## GaAlCrF6 (space group C2)
r2SCAN+U results
convex hull distance ΔE<sub>hull</sub>: 162 meV per atom
ρ: 3.24 g/cc

## Fe3Co4Al (space group P4/mmm)
r²SCAN results
average interband ε₂ between 800 and 2500 nm: 20

## MgNb2Ir3 (space group P4/mmm)
r²SCAN results
average DOS within approximately ±0.2 eV of the Fermi level: 0.750 states/eV per atom
directionally averaged bare plasma frequency: 6.106 eV
basal-plane Drude plasma energy ħω_p: 6.509 eV
free-carrier plasma energy in the c direction: 5.208 eV
direction-averaged resistivity scaling figure of merit (ρ<sub>0λ</sub>): 8.185 10⁻¹⁶ Ω m²
product of resistivity and electron mean free path in the ab plane: 7.157 10⁻¹⁶ Ω m²

## CuKO (space group #139)
r²SCAN results
powder SHG coefficient: 0.00 pm/V
max. d<sub>SHG</sub> (all polarizations parallel): 0.00 pm/V

## P<sub>4</sub>RuSi<sub>4</sub> (space group #1)
r²SCAN results
E<sub>f</sub>: -0.41 eV per atom

## LaRh2As2 (space group I4/mmm)
r²SCAN results
400–700 nm absorption cross section per volume of a sphere in water in the small-particle limit: 21 μm²/μm³
700–1350 nm absorption cross section per volume of a sphere in water in the small-particle limit: 5.9 μm²/μm³

## Br<sub>6</sub>Cd<sub>2</sub>Mn (space group #162)
r2SCAN+U+rVV10 results
conduction-band density-of-states effective mass: 0.32 m0
effective density of states in the conduction band at room temperature: 4.6e+18 cm^-3
energy offset of the next same-spin conduction band: 0.61 eV
hole eff. mass: 3.6 m0
m<sub>dh</sub>*: 7.7 m0
effective DOS N<sub>v</sub> (T = 300 K): 5.4e+20 cm^-3

## Pb<sub>3</sub>SnSr<sub>4</sub>Te<sub>8</sub> (space group #166)
r2SCAN+rVV10 results
6s-projected electron count per Pb site in the occupied bands: 2.0
occupied Pb 6s band center relative to the valence band maximum: -7.37 eV
6p-projected electron count per Pb site in the occupied bands: 1.7
5s-projected electron count per Sn site in the occupied bands: 2.0
occupied Sn 5s band center relative to the valence band maximum: -5.47 eV
5p-projected electron count per Sn site in the occupied bands: 1.8

## Se<sub>5</sub>TaTe<sub>3</sub>W<sub>3</sub> (space group #6)
r2SCAN+rVV10 results
average DOS within approximately ±0.4 eV of the Fermi level: 0.273 states/eV per atom

## P4mm PbTiO3(100) on P63/mmc Al5C3N(0001)
r2SCAN+rVV10 results
interfacial work of separation: 1.77 J m⁻²
minimum interfacial distance: 1.89 angstrom
interfacial dipole: -0.12 eV

## CeNa<sub>3</sub>Pu<sub>2</sub>Se<sub>6</sub> (space group #12)
r2SCAN+rVV10 results
E<sub>f</sub>: -1.83 eV per atom

## C<sub>16</sub>H<sub>14</sub>N<sub>2</sub>O<sub>10</sub> (space group #2)
r2SCAN+rVV10 results
E<sub>f</sub>: -0.51 eV per atom

## glassy Si<sub>0.59</sub>Sr<sub>0.33</sub>Ca<sub>0.08</sub>O<sub>0.65</sub>N<sub>0.63</sub>
r2SCAN+rVV10 results
remark: a learned potential made the glass
high-frequency relative permittivity (ε<sub>∞</sub>): 3.31
total static dielectric constant: 10.6

## C6H10O6 (space group C2), at 6 GPa
r2SCAN+D3(BJ) results
remark: doubtful
conduction-band effective mass: 5.26 m0

## Ag<sub>3</sub>F<sub>4</sub> (space group #176), (0001) surface, terminated by Ag<sub>3</sub>F<sub>4</sub> over Ag<sub>3</sub>F<sub>4</sub>
r²SCAN results
surface energy per unit area: 0.35 J m⁻²

## La2Ir3AuSb4 (space group P-4m2)
r²SCAN results
volume: 22.6 Å3/atom

## FeLiO<sub>4</sub>Pt (space group #74)
r2SCAN+U results
minimum Li–O interatomic distance: 1.98 angstrom
minimum Fe–O interatomic distance: 2.02 angstrom
minimum Pt–O interatomic distance: 2.03 angstrom

## ordered Mg<sub>0.5</sub>Cd<sub>0.5</sub>SnPAs (space group #1), +3% [100] uniaxial strain
HSE06 results
lowest Γ-point phonon frequency excluding acoustic modes (imaginary reported as negative): 63.63 cm-1

## O3-sodium chromite (space group #166)
r2SCAN + spin-orbit coupling results
m<sub>orb</sub>(Cr) for M ∥ [0.50 1 −0.01]: -0.022 μ_B

## C<sub>18</sub>H<sub>16</sub>N<sub>14</sub>O<sub>2</sub>Zn (space group #2)
r2SCAN+rVV10 results
elastic stiffness C11: 31.3 GPa
elastic stiffness C12: 20.1 GPa
elastic stiffness C13: 19.0 GPa
elastic stiffness C22: 72.3 GPa
elastic stiffness C23: 52.6 GPa
elastic stiffness C33: 62.1 GPa

## Rh3Zn2Sb (space group P-3m1)
r²SCAN results
DOS at E<sub>F</sub> with SOC: 0.45 per eV per atom

## lutetium tantalate (space group #88)
PBEsol results
static dielectric constant κ: 26.1
lab value: LuTaO4 (M'-type fergusonite, P2/a, P2/c): static permittivity 16.2 (ceramic, 300 K, infrared reflectivity fit)

## cubic perovskite CaH<sub>3</sub>Ni
r²SCAN results
difference in reflectivity between polarization directions at a wavelength of 555 nm: 0 points

## CdMnSe<sub>2</sub> (space group #160)
rSCAN results
remark: not the ground state
highest spin moment of any atom: 4.445 μ_B